Simulation summary

r2SCAN+U gives KPbNpCl6 (space group P-31c) a volume of 34.4 Å³/atom. r²SCAN gives trigonal Mg₅ZnTe₆ (space group P3̄1m) (ε_[0001] = -1%, uniaxial) a volume of 25.8 Å³/atom. r2SCAN-L predicts that Pd3CuSn2 (space group P4/mmm) has a volume of 16.9 Å³/atom. GGA-PBEsol gives Cu3Sn (space group P63/mmc) a volume of 13.8 Å³/atom. Measurements on Cu3Sn (Cmcm) find a volume of 14.29 Å³/atom (293 K, diffraction). GGA-PBEsol predicts that B19 TiPd (space group Pmma) has a volume of 15.1 Å³/atom. Experiment gives TiPd (Pm-3m) a volume of 16.08 Å³/atom (diffraction). r²SCAN predicts that monoclinic La₄GeSbTe₂ (space group P2/m) has a volume of 33.9 Å³/atom. HSE gives trigonal FrRbAg₂Te₂ (space group P3̄m1) (under 1.5 GPa) a volume of 35.1 Å³/atom. SevenNet-l3i5 (machine-learned potential) gives tetragonal Sc₂LiGa₂ (space group P4/mbm) (remark: doubtful: it relaxed to a cell whose proportions differ from the given one's by over 8%) a volume of 19.7 Å³/atom. r²SCAN gives orthorhombic NbCoGe (space group Pnma) a volume of 14.0 Å³/atom. PET-OMat-S (machine-learned potential) gives rhombohedral Cu₃VS₃Se (space group R3m) a volume of 20.4 Å³/atom. optB86b-vdW predicts that tetragonal SrPtSn₂Si (space group I4mm) has a volume of 23.5 Å³/atom. r²SCAN gives Sc3Hf2TiN6 (space group C2/m) a volume of 11.1 Å³/atom. r²SCAN predicts that monoclinic Ag₂Au₈Sn (space group C2/m) has a volume of 18.0 Å³/atom. rVV10 gives C10H8BrN3O2 (space group P21/m) (-1% biaxial strain in the (001) plane) a volume of 10.4 Å³/atom. Experiment gives unstrained C10H8BrN3O2 (P21/m) a volume of 11.20 Å³/atom (250 K, diffraction). r2SCAN+rVV10 predicts that monoclinic C₁₆H₂₂N₈O (space group C2) has a volume of 9.1 Å³/atom. Experimentally, it has a volume of 9.67 Å³/atom (120 K, diffraction). r2SCAN-L predicts that cubic Ti₃Rh (space group Fm3̄m) (remark: not the ground state; doubtful: the cells may be in different spin or electronic states, so their differences needn't come from the stated change) has a volume of 16.0 Å³/atom.